DFT (r2SCAN) run on H2KNaO2 (I4/mcm, tetragonal) finished: crystal density = 2.25 g/cm3, signed distance to the hull of all other phases (positive above) = 15 meV atom⁻¹, E_coh = 3.47 eV per atom
DFT (r2SCAN) run on K2B2S7 (C2/c) finished: atomic volume = 23.0 Å^3/atom [measured: volume 22.50 Å³/atom (diffraction)]
hybrid DFT (HSE06) run on CdS2Zn, (110) film, about 10 Å thick ({21-30} on the underlying hexagonal axes) finished: E_vac − E_CBM = 3.76 eV
DFT (r2SCAN) run on Mn4FeAl5 (P4/m) finished: atomic volume = 13.7 Å^3/atom